Computed values

Task: estimate the r2SCAN0 result for tetragonal SrNbNO2 (space group I4cm) (uniaxial strain ∥ [110]: -0.5%).
Answer: calculated lowest direct bandgap 4.019 eV, energy difference ΔE with respect to the unstrained lattice 0.275 meV atom⁻¹ and longitudinal stress in uniaxial tension (+) or compression (−) -1.316 GPa
In the lab, unstrained SrNbNO2 (perovskite, I4/mcm) shows a band gap of 1.8 eV (powder, UV-vis diffuse reflectance spectroscopy).

Q: What does DFT (r2SCAN) give for scheelite-type NaIO4?
A: The pressure derivative of the band gap is -25.0 meV/GPa, the calculated bandgap volume deformation potential α_V is 0.85 eV, the calculated hydrostatic deformation potential of the lowest direct gap (dE/d ln V) is 0.66 eV and the B is 33.8 GPa.

Q: What does DFT (r2SCAN) give for crystalline Mo3Pd on amorphous HfSiO4 with 2 O/nm² between them (remark: a learned potential made the glass)?
A: The workfunction of the detached gate metal is 4.745 eV and the unrelaxed interfacial separation energy per unit area is 1.502 J/m².

Q: What does DFT (r2SCAN) give for monoclinic CaY2F8 (space group Cm)?
A: The E_above_hull is 51 meV atom⁻¹, the cohesive energy of the solid is 5.95 eV atom⁻¹ and the volumetric mass density is 4.35 g/cm³.

Task: estimate the DFT (r2SCAN) result for orthorhombic Pd4BH2 (space group Cmmm).
Answer: Allen–Dynes logarithmic average frequency 20.4 meV, r2SCAN London penetration depth λ_L in the clean limit 43 nm, r2SCAN superconducting coherence length in the clean limit 4514 nm and r2SCAN product λ⟨ω²⟩ of EPC constant and mean square phonon frequency 1259 meV²

Q: What does HSE06+SOC give for electrons in Cu2ZrSeS2 (space group C2/m)?
A: The Seebeck coefficient at 900 K and a carrier concentration of 1e+18 cm⁻³ is -629 μV/K, the Seebeck coefficient at 900 K and a carrier concentration of 1e+19 cm⁻³ is -435 μV/K, the Seebeck coefficient at 900 K and a carrier concentration of 1e+20 cm⁻³ is -242 μV/K and the Seebeck coefficient at 900 K and a carrier concentration of 1e+21 cm⁻³ is -65 μV/K.

Q: What does hybrid DFT (HSE06) give for calomel (HgCl)?
A: The formation energy from the elements is -0.67 eV atom⁻¹.
Experimentally, it has a formation enthalpy of -265 kJ/mol for Hg2Cl2, or -0.687 eV/atom (298 K).

Q: What does DFT (r2SCAN) give for orthorhombic Ba3Ca2 (space group Cmcm)?
A: The d ln M/d ln V is -0.10 and the B is 10.7 GPa.

Q: What does r2SCAN+U give for cubic ErZrRu2 (space group Fm-3m)?
A: The G-modulus is 81 GPa and the elastic modulus (E) is 207 GPa.

Task: estimate the DFT (r2SCAN) result for FePdAgAu (space group P4mm).
Answer: principal EFG component V_zz at the Fe site 5.13 ×10²¹ V/m², η_Q(Fe) 0.00, principal EFG component V_zz at the Pd site 4.19 ×10²¹ V/m², η_Q(Pd) 0.00, Pd quadrupolar coupling magnitude 66.8 MHz and Pd NQR frequency ν_NQR (highest line) 20.0 MHz

Task: estimate the DFT (r2SCAN) result for tetragonal Na5Tb4Si4O16F (space group I-4).
Answer: average on-site IFC (Na) 44 N/m, average on-site IFC (Tb) 257 N/m, average on-site IFC (Si) 760 N/m, average on-site IFC (O) 277 N/m and average on-site IFC (F) 86 N/m

Task: estimate the r2SCAN+rVV10 result for Hg2Ge2As3P (space group C2).
Answer: calculated band gap with SOC 0.00 eV

Task: estimate the r2SCAN+U result for tetragonal CrVAsO6 (space group P42nm).
Answer: maximum integrated spin magnetization within an atomic sphere 2.35 Bohr magnetons, splitting between spin-up and spin-down bands averaged over the top 1 eV of filled states 0.030 eV, mean spin splitting ⟨ΔE_s⟩ of the empty bands (lowest 1 eV) 0.027 eV and total energy of the lowest non-AM ordering minus that of the lowest AM ordering 7.7 meV per magnetic atom

Q: What does DFT (r2SCAN) give for tetragonal Pd12PtZn3 (space group P4/mmm)?
A: The imaginary part of the dielectric constant due to interband transitions at 3 eV is 10 and the imaginary part of the dielectric constant due to interband transitions at 5 eV is 5.3.

Q: What does HSE06+SOC give for electrons in the conduction band of tetragonal ZnGeN2 (space group I-42d)?
A: The Seebeck coefficient at room temperature and a carrier concentration of 1e+18 cm⁻³ is -295 μV/K, the Seebeck coefficient at room temperature and a carrier concentration of 1e+19 cm⁻³ is -122 μV/K and the Seebeck coefficient at room temperature and a carrier concentration of 1e+20 cm⁻³ is -32 μV/K.

Task: estimate the GW (G₀W₀@HSE06) result for tetragonal Ba3MgN2O (space group P4/mmm).
Answer: calculated lowest direct bandgap 1.099 eV

Task: estimate the r2SCAN+rVV10 with HSE06 band edges result for Fm-3m NaCl(100) on Cmc21 Rb2Se3(010).
Answer: valence band offset of the film with respect to the substrate -3.11 eV and conduction band offset of the film with respect to the substrate 2.03 eV

Q: What does DFT (r2SCAN) give for rhombohedral BaNb2O3(PO4)2 (space group R-3m)?
A: The V/N is 14.7 Å3/atom.

Q: What does DFT (r2SCAN) give for Ag2Te (space group P212121)?
A: The V/N is 23.1 Å3/atom.
Experiment gives Ag2Te (P21/c) a volume of 22.61 Å³/atom (diffraction).

Task: estimate the DFT (r2SCAN) result for trigonal KLiPdCl6 (space group P312) (-1.6% equibiaxial strain in (11-20)).
Answer: ε_s 5.8

Q: What does DFT (r2SCAN) give for CSi9 (space group Imm2)?
A: The DOS within ~0.2 eV of E_F is 0.026 states/eV per atom, the G_H is 78.31 GPa, the Hill-averaged Young's modulus is 188.9 GPa, the ν_VRH is 0.206, the Vickers hardness (empirical model) is 11.82 GPa and the aggregate compressional wave velocity V_P is 9.255 km/s.

Q: What does r2SCAN+rVV10 give for orthorhombic NaSn(HPO4)F (space group Pnma)?
A: The principal EFG component V_zz at the Na site is -0.78 ×10²¹ V/m², the η_Q(Na) is 0.99, the Na quadrupolar coupling magnitude is 1.95 MHz, the Na NQR frequency ν_NQR (highest line) is 1.12 MHz, the principal EFG component V_zz at the Sn site is -27.6 ×10²¹ V/m² and the η_Q(Sn) is 0.03.

Q: What does r2SCAN+rVV10 give for triclinic LiZnI3 (space group P-1)?
A: The E_above_hull is 37 meV atom⁻¹, the cohesive energy of the solid is 2.45 eV atom⁻¹, the volumetric mass density is 4.22 g/cm³ and the SOC-corrected formation energy is -0.898 eV atom⁻¹.

Task: estimate the revPBE0 result for tetragonal ScIn4N5 (space group I-4m2).
Answer: calculated E_gap 1.80 eV